Crystal & Space group & Case & Theory & Result & expt. \\
\hline
ThRhAs & P63mc & - & DFT-PBE & calculated density 10.80 g cm⁻³; formation energy with respect to competing phases -125 meV per atom; atomization energy per atom 6.18 eV atom⁻¹; DOS(E$_{F}$) 0.17 per eV per atom & - \\
alpha-Ga$_{2}$O$_{3}$ & - & - & DFT-r2SCAN & hole effective mass (harmonic mean over directions) 1.388 m₀ & - \\
wurtzite ZnTe & - & - & DFT-HSE06 & computed bandgap energy 2.3 eV & ZnTe (P63mc): band gap = 2.3 eV (nanostructure, micro-photoluminescence of single nanowires at room temperature) \\
Sn$_{2}$Mo$_{2}$S$_{7}$Se & Pm, no. 6 & neutral Se on the Mo site (next to 6 S), 24 atoms per supercell, pure elements as reference & PBE+D3(BJ) & formation energy 3.4 eV & - \\
D022 TiAl$_{3}$ & I4/mmm, no. 139 & at 3 gigapascals & DFT-r2SCAN & average volume per atom 15 Å^3/atom & - \\
BaCd$_{2}$As$_{2}$ & P6$_{3}$/mmc, no. 194 & - & r2SCAN+rVV10 & average electron effective mass 0.12 m₀ & - \\
YAlN$_{2}$ & P3m1, no. 156 & - & DFT-r2SCAN & average electron effective mass 0.27 m₀ & - \\
sinoite (Si$_{2}$ON$_{2}$) & - & - & DFT-r2SCAN & computed minimum direct band gap 5.61 eV & - \\
LiAlS$_{2}$ & I4$_{1}$/amd, no. 141 & - & DFT-r2SCAN & average volume per atom 16 Å^3/atom & - \\
Na$_{4}$AlGe & P$\bar{3}$m1, no. 164 & - & DFT-r2SCAN & calculated density 1.56 g cm⁻³; formation energy with respect to competing phases 69 meV per atom; DOS(E$_{F}$) 0.39 per eV per atom & - \\
Si$_{3}$C$_{5}$ & P$\bar{4}$3m, no. 215 & -2.25% biaxial strain parallel to (001), zero out-of-plane strain & GFN1-xTB (tight binding) & computed E$_{g}$ (direct) 1.858 eV & - \\
Lu$_{2}$TiAl$_{3}$ & R$\bar{3}$m, no. 166 & - & DFT-r2SCAN & average volume per atom 20 Å^3/atom & - \\